Calculated properties

* Ba2ErPO6 (Fm-3m): sX-LDA maximum site-projected spin moment 2.916 μ_B
* Mg16O4AsS11 (Cm): PBEsol+SOC maximum site-projected spin moment 0.319 μ_B, maximum magnitude of the site-projected orbital moment 0.040 μ_B
* Cd2CrAl3O8 (R-3m): DFT (PBEsol) maximum site-projected spin moment 2.421 μ_B
* ferric arsenate (Pmn21): WC (remark: not the ground state) maximum site-projected spin moment 3.912 μ_B [observed: FeAsO4 (P21/c): ordered moment = 4.01 μB (for Fe, 4.2 K, time-of-flight neutron powder diffraction)]